Computed values

Al2Mg6Pt [P-62m, No. 189]
functional: r2SCAN
energy of formation: -0.25 eV per atom

N8Sc5Y3 [Cmm2, No. 35]
functional: MACE-MPA-0 (machine-learned potential)
energy of formation: -1.83 eV per atom

ordered In0.5Ga0.5N [P3m1, No. 156], P3m1 chemical order, 38% hetero-pairs
functional: PBEsol+D3(BJ)
remark: doubtful: it includes the strain energy of another functional's geometry
energy of formation: -0.45 eV per atom

BaErAgSe3 [Cmcm]
functional: r2SCAN
energy of formation: -1.79 eV per atom

AgCa2O10Ta3 [I-4m2, No. 119]
functional: r2SCAN
energy of formation: -2.92 eV per atom

Ac2SbI3 [Pc]
functional: r2SCAN+D4
energy of formation: -1.55 eV per atom

Ti2NbCN2 [I4mm]
functional: LDA
remark: doubtful: it includes the strain energy of another functional's geometry
energy of formation: -1.76 eV per atom

GdMg4Pd5 [P4/m, No. 83]
functional: r2SCAN
energy of formation: -0.71 eV per atom

Ca5InSb2 [I4/mcm]
functional: r2SCAN+rVV10
energy of formation: -0.92 eV per atom

ilmenite CdTiO3 [R-3]
functional: PBE
energy of formation: -2.25 eV per atom
measured: formation enthalpy = -1231 kJ/mol (298 K, Barin's thermochemical tables)

Cu2S4SiZn [Pmn21, No. 31]
functional: PBEsol
energy of formation: -0.59 eV per atom

ordered Cs0.5Li0.5Cl [P4/nmm, No. 129]
functional: r2SCAN+rVV10
energy of formation: -2.23 eV per atom